Calculated properties

| compound | symmetry | case | measured | method | remark | result |
|---|---|---|---|---|---|---|
| O3 Ru1 Sr1 | #11 | - | O3 Ru1 Sr1 (Pnma): volume 12.08 Å³/atom (diffraction) | DFT (r2SCAN) | - | cell volume per atom 12.5 Å³/atom |
| Co1 Ni1 Pd4 | #38 | on the lattice of IrNiPd4 | - | PBEsol+DMFT | - | largest long-lived d-shell local moment in the paramagnetic state 1.928 μB; instantaneous d-shell moment (maximum over sites) 2.031 μB |
| Cu3 La2 Zn2 | #63 | - | - | DFT (r2SCAN) | - | nearest-neighbour spacing d(Cu–Cu) 2.38 angstrom; Cu–Zn nearest-neighbor distance 2.58 angstrom; La–Cu nearest-neighbor distance 2.99 angstrom |
| C4H12Cu2F4N2O4 | C2/c | - | - | r2SCAN+rVV10 | - | elastic stiffness C46 2.0 GPa |
| Eu3 In2 P4 | #58 | - | - | revPBE+D3 | - | spin moment of europium 6.71 μB |
| Al1 Pt12 Sn3 | #123 | - | - | DFT (r2SCAN) | - | ε2 at 0.5 eV excluding the intraband (Drude) term 17; ε2 at 0.75 eV excluding the intraband (Drude) term 13; ε2 at 1 eV excluding the intraband (Drude) term 21; ε2 at 1.25 eV excluding the intraband (Drude) term 32; ε2 at 1.5 eV excluding the intraband (Drude) term 34; ε2 at 2 eV excluding the intraband (Drude) term 42 |
| Bi1 Cu1 O1 Te1(101) surface | #129 | - | - | DFT (r2SCAN) | - | surface energy per unit area 0.37 J m⁻² |
| Y3Cu3Ga8 | C2/m | - | - | DFT (r2SCAN) | - | plasma energy ħω_p 3.64 eV; rms Fermi velocity ⟨v_F²⟩^(1/2) 5.04 ×10⁵ m/s; resistivity–mean free path product (ρλ) 20.6 ×10⁻¹⁶ Ω m²; min. plasma freq. 3.05 eV; largest principal plasma frequency 4.21 eV; figure of merit ρλ along the optimal transport axis 16.1 ×10⁻¹⁶ Ω m² |
| interface of SrHfO₃ with LaLuO₃, coherently strained to (001)-oriented LaLuO₃ | - | - | - | a dielectric-dependent hybrid + spin-orbit coupling | - | valence band offset ΔEv (positive if lower in the second layer) -0.735 eV; calculated band gap Eg of the first layer 6.259 eV; calculated band gap Eg of the second layer 6.562 eV |
| Pt2 Ta1 Zn1 | #25 | - | - | PET-OMAD-S (machine-learned potential) | - | lowest q = 0 optical phonon frequency ν_opt (minus sign if imaginary) 54.91 cm⁻¹ |
| cubic BaZrO3 | Pm-3m | Cl on O's site | - | hybrid DFT (HSE06) | further charges may be stable | (+/0) donor level above the valence band 4.69 eV; (+/0) donor level below the conduction band 0.00 eV |
| O9 Se3 Y2 | #2 | - | - | DFT (r2SCAN) | - | highest LO frequency of the IR-active modes 926 cm⁻¹ |